PBE run on NaCl-type strontium sulphide (SrS) finished: mean coefficient of linear thermal expansion at T = 300 K = 14.48 10⁻⁶/K, Grüneisen γ(300 K) = 1.491, Cp(300 K) = 48.40 J/(mol K), absolute entropy at 298.15 K = 69.88 J/(mol K) [experimental value: linear thermal expansion coefficient = 14 10⁻⁶/K (rock salt, 298 K), heat capacity = 48.7 J/(mol K) (298.15 K, evaluated compilation), standard entropy = 71.13 J/(mol K) (298 K)]
a learned potential, quasi-harmonic to first order, at constant pressure, on a structure that the potential relaxed and DFT didn't run on TcY2La (Pnma) finished: constant-pressure heat capacity at 300 K from a machine-learning potential = 98.4 J/(mol K)
PET-OMAD-S (machine-learned potential) run on Pd2Ta (Immm) finished: lowest zone-center optical phonon frequency (negative if imaginary) = 116.0 cm^-1, mean coefficient of linear thermal expansion at T = 300 K = 9.394 10⁻⁶/K, Grüneisen γ(300 K) = 2.320, Cp(300 K) = 73.17 J/(mol K), absolute entropy at 298.15 K = 108.21 J/(mol K)
PBEsol run on sulvanite NbCu3Te4 finished: lowest zone-center optical phonon frequency (negative if imaginary) = 65.31 cm^-1, mean coefficient of linear thermal expansion at T = 300 K = 11.95 10⁻⁶/K, Grüneisen γ(300 K) = 0.833, Cp(300 K) = 192.56 J/(mol K), absolute entropy at 298.15 K = 311.04 J/(mol K)
PBEsol, harmonic run on AgYSe2 (P-3m1), element: Ag finished: ω_upper/ω_lower for the first phonon band gap (PBEsol, 1 if none) = 1, zero-point vibrational energy calculated with PBEsol = 21.8 meV/atom, vibrational entropy at 298 K (PBEsol) = 168.4 J/(mol K), constant-volume heat capacity at 298 K (PBEsol, harmonic approximation) = 96.8 J/(mol K), PBEsol silver phonon band center = 63 cm^-1, Ag RMS thermal displacement per Cartesian direction at 298 K from PBEsol = 0.152 angstrom
a learned potential, harmonic, at constant volume, on a structure that the potential relaxed and DFT didn't run on Ru4LaGe4 (P4/mmm), element: Ge finished: harmonic vibrational heat capacity at T = 298 K using a machine-learning force field (MLFF) = 210.6 J/(mol K)
a learned potential, quasi-harmonic to first order, at constant pressure, on a structure that the potential relaxed and DFT didn't run on double perovskite MoCoBa2O6 finished: constant-pressure heat capacity at 300 K from a machine-learning potential = 206 J/(mol K)
PBEsol run on In (Cmce) finished: mean coefficient of linear thermal expansion at T = 300 K = 21.01 10⁻⁶/K, Grüneisen γ(300 K) = 1.683, Cp(300 K) = 25.50 J/(mol K), absolute entropy at 298.15 K = 51.76 J/(mol K) [experimental value: In (I4/mmm): linear thermal expansion coefficient = 31.9 10⁻⁶/K (polycrystal, 273 to 373 K), Grüneisen parameter = 2.24, heat capacity = 26.9 J/(mol K) (300 K); In (face-centered tetragonal, I4/mmm): standard entropy = 13.82 cal/(mol K)]
a learned potential, quasi-harmonic to first order, at constant pressure, on a structure that the potential relaxed and DFT didn't run on NbTaP8 (C2) finished: constant-pressure heat capacity at 300 K from a machine-learning potential = 209 J/(mol K)
r²SCAN, harmonic run on Li4MoO5 (P-1) finished: ratio of upper to lower edge energy of the lowest-energy phonon gap with the r2SCAN meta-GGA (taken as 1 if gapless) = 1, r2SCAN ZPE = 72.6 meV/atom, vibrational contribution to the entropy at 298 K using the r²SCAN functional = 159 J/(mol K)
PET-OMAD-S (machine-learned potential) run on AlGa2N3 (I-4m2) finished: lowest zone-center optical phonon frequency (negative if imaginary) = 166.3 cm^-1, mean coefficient of linear thermal expansion at T = 300 K = 3.853 10⁻⁶/K, Grüneisen γ(300 K) = 0.836, Cp(300 K) = 102.84 J/(mol K), absolute entropy at 298.15 K = 88.32 J/(mol K)
r²SCAN, quasi-harmonic to first order, at constant pressure, with the electrons' part, if any run on MgRuB (Fddd) finished: heat capacity at constant pressure at 300 K (r2SCAN) = 61.5 J/(mol K)
harmonic phonons (r²SCAN+U, with PBEsol+U's Born charges) run on MoLi3F6 (R3) finished: first phononic bandgap edge ratio f_upper/f_lower from r2SCAN+U (1 when there is no gap) = 1, E_ZPE (r²SCAN+U) = 55.9 meV/atom, vibrational entropy at 298 K (r2SCAN+U) = 214 J/(mol K), phonon heat capacity at 298 K in the harmonic approximation (r2SCAN+U) = 206 J/(mol K)
PET-OMAD-S (machine-learned potential) run on hexagonal hafnium diboride (HfB2) finished: mean coefficient of linear thermal expansion at T = 300 K = 4.854 10⁻⁶/K, Grüneisen γ(300 K) = 1.145, Cp(300 K) = 50.61 J/(mol K), absolute entropy at 298.15 K = 45.69 J/(mol K) [experimental value: linear thermal expansion coefficient = 5.73 10⁻⁶/K (293 to 1373 K), heat capacity = 49.45 J/(mol K) (AlB2 type), standard entropy = 10.2 cal/(mol K) (298 K)]
PBEsol, quasi-harmonic to first order, at constant pressure, with the electrons' part, if any run on LaRhP (P63/mmc) finished: constant-pressure heat capacity at 300 K calculated with PBEsol = 72.9 J/(mol K)
PET-OMAD-S (machine-learned potential) run on Cu3Au-type PdCu3 finished: mean coefficient of linear thermal expansion at T = 300 K = 13.90 10⁻⁶/K, Grüneisen γ(300 K) = 2.140, Cp(300 K) = 97.04 J/(mol K), absolute entropy at 298.15 K = 133.28 J/(mol K)
PBEsol run on trigonal trimagnesium dibismuthide (Mg3Bi2) finished: absolute entropy at 298.15 K = 209.10 J/(mol K) [experimental value: standard entropy = 191.9 J/(mol K) (298 K)]
a learned potential, harmonic, at constant volume, on a structure that the potential relaxed and DFT didn't run on La2LiPO6 (C2) finished: harmonic vibrational heat capacity at T = 298 K using a machine-learning force field (MLFF) = 177 J/(mol K)
a learned potential, harmonic, on a structure that the potential relaxed and DFT didn't run on Nb3Rh3Cs2Te12 (P1), element: Cs finished: MLIP ratio of the top to the bottom of the first phonon gap (1 if gapless) = 1.04, zero-point vibrational energy (ZPVE) from a machine-learning interatomic potential = 24.8 meV/atom, vibrational entropy at 298 K by a learned potential = 812 J/(mol K), average vibrational frequency of Cs from a machine-learning potential = 46 cm^-1, √⟨u²⟩ per Cartesian direction for Cs at T = 298 K (machine-learned force field) = 0.208 angstrom
PBEsol, harmonic run on ThPO3F3 (Cc) finished: ω_upper/ω_lower for the first phonon band gap (PBEsol, 1 if none) = 1.03, zero-point vibrational energy calculated with PBEsol = 70.2 meV/atom, vibrational entropy at 298 K (PBEsol) = 195.2 J/(mol K)
PBEsol run on wurtzite boron monophosphide (BP) (P63mc), at 8 GPa finished: lowest zone-center optical phonon frequency (negative if imaginary) = 205.9 cm^-1, mean coefficient of linear thermal expansion at T = 300 K = 2.131 10⁻⁶/K, linear thermal expansivity normal to the c-axis at 300 K = 2.058 10⁻⁶/K, αc at 300 K = 2.278 10⁻⁶/K, Grüneisen γ(300 K) = 0.601, Cp(300 K) = 28.30 J/(mol K) [experimental value: BP (F-43m) at ambient pressure: linear thermal expansion coefficient = 2.9 10⁻⁶/K (293 K), heat capacity = 29.6 J/(mol K) (300 K); BP (zincblende, F-43m) at ambient pressure: linear thermal expansion coefficient = 3.65 10⁻⁶/K]
PET-OMAD-S (machine-learned potential) run on L12 trinickel silicide (Ni3Si) finished: lowest zone-center optical phonon frequency (negative if imaginary) = 205.3 cm^-1, mean coefficient of linear thermal expansion at T = 300 K = 10.28 10⁻⁶/K, Grüneisen γ(300 K) = 2.056, Cp(300 K) = 91.28 J/(mol K), absolute entropy at 298.15 K = 100.72 J/(mol K) [experimental value: linear thermal expansion coefficient = 9 10⁻⁶/K (293 to 643 K)]
LDA run on cubic zinc(II) sulfide (ZnS) finished: mean coefficient of linear thermal expansion at T = 300 K = 5.671 10⁻⁶/K, Grüneisen γ(300 K) = 0.748, Cp(300 K) = 44.76 J/(mol K), absolute entropy at 298.15 K = 57.10 J/(mol K) [experimental value: linear thermal expansion coefficient = 6.36 10⁻⁶/K (zincblende, 300 K), Grüneisen parameter = -0.14 (zincblende, low-temperature limit, from thermal expansion), heat capacity = 11 cal/(mol K) (sphalerite, 298 K), standard entropy = 57.7 J/(mol K) (sphalerite, 298.15 K)]
PET-OMAD-S (machine-learned potential) run on diamond cubic elemental silicon (Si), at 4 GPa finished: mean coefficient of linear thermal expansion at T = 300 K = 0.683 10⁻⁶/K, Grüneisen γ(300 K) = 0.126, Cp(300 K) = 19.73 J/(mol K), absolute entropy at 298.15 K = 20.04 J/(mol K) [experimental value: Si (Fd-3m) at ambient pressure: Grüneisen parameter = 0.466 (295 K, from compiled thermal expansion), standard entropy = 18.83 J/(mol K) (298.15 K); Si (cubic, Fd-3m) at ambient pressure: heat capacity = 20 J/(mol K) (single crystal); Si (fcc, Fd-3m) at ambient pressure: linear thermal expansion coefficient = 2.5 10⁻⁶/K (293 K)]
a learned potential, quasi-harmonic to first order, at constant pressure, on a structure that the potential relaxed and DFT didn't run on CdPd2Dy (Fm-3m) finished: constant-pressure heat capacity at 300 K from a machine-learning potential = 100.4 J/(mol K)
PET-OMAD-S (machine-learned potential) run on Ga3P2Sb (I-4m2) finished: lowest zone-center optical phonon frequency (negative if imaginary) = 63.67 cm^-1, mean coefficient of linear thermal expansion at T = 300 K = 4.496 10⁻⁶/K, Grüneisen γ(300 K) = 0.532, Cp(300 K) = 136.50 J/(mol K), absolute entropy at 298.15 K = 186.72 J/(mol K)
self-consistent phonons (a learned potential corrected by r²SCAN+rVV10, on DFT's structure as the potential relaxed it when warm) run on SnCs2As2 (Ibam), temperature: 600 finished: lowest static phonon frequency in the supercell at 600 K (SCPH, r2SCAN-corrected potential) = 5 cm^-1, lowest static phonon frequency among unit-cell-doubling modes at 600 K from SCPH using an r²SCAN-corrected interatomic potential = 8 cm^-1, static SCPH frequency of the lowest zone-center optical mode at 600 K using an r2SCAN-corrected MLIP = 36 cm^-1, anharmonicity score σ^A at 600 K from SCPH using an r2SCAN+rVV10-corrected MLIP = 0.32, SCPH lattice vibrational free energy at 600 K (r2SCAN-corrected machine-learned force field) = -256.4 meV/atom, S_vib (600 K, SCPH, r2SCAN-corrected MLIP) = 331.5 J/(mol K)
harmonic phonons (r²SCAN+U, with PBEsol+U's Born charges) run on O3-type sodium ferrite (NaFeO2) finished: first phononic bandgap edge ratio f_upper/f_lower from r2SCAN+U (1 when there is no gap) = 1, E_ZPE (r²SCAN+U) = 60.7 meV/atom, vibrational entropy at 298 K (r2SCAN+U) = 74.4 J/(mol K), phonon heat capacity at 298 K in the harmonic approximation (r2SCAN+U) = 80.4 J/(mol K) [experimental value: standard entropy = 88 J/(mol K) (trigonal, 298 K); NaFeO2 (phase not stated): heat capacity = 84.24 J/(mol K) (296.11 K)]
PBEsol run on Ga2BP3 (P3m1) finished: lowest zone-center optical phonon frequency (negative if imaginary) = 73.22 cm^-1, mean coefficient of linear thermal expansion at T = 300 K = 4.886 10⁻⁶/K, linear thermal expansivity normal to the c-axis at 300 K = 5.741 10⁻⁶/K, αc at 300 K = 3.175 10⁻⁶/K, Grüneisen γ(300 K) = 0.742, Cp(300 K) = 122.16 J/(mol K)
PBEsol run on L21 AlCu2Sc finished: lowest zone-center optical phonon frequency (negative if imaginary) = 116.9 cm^-1, mean coefficient of linear thermal expansion at T = 300 K = 13.85 10⁻⁶/K, Grüneisen γ(300 K) = 1.822, Cp(300 K) = 95.76 J/(mol K), absolute entropy at 298.15 K = 126.80 J/(mol K)
PET-OMAD-S (machine-learned potential) run on RbScS2 (R-3m) finished: absolute entropy at 298.15 K = 127.72 J/(mol K)
PBEsol, harmonic run on SnYGe (Cmcm), element: Sn finished: ω_upper/ω_lower for the first phonon band gap (PBEsol, 1 if none) = 1, zero-point vibrational energy calculated with PBEsol = 24.3 meV/atom, vibrational entropy at 298 K (PBEsol) = 115.8 J/(mol K), PBEsol tin phonon band center = 109 cm^-1, mean force constant of Sn (PBEsol) = 95 N/m, Sn RMS thermal displacement per Cartesian direction at 0 K from PBEsol = 0.039 angstrom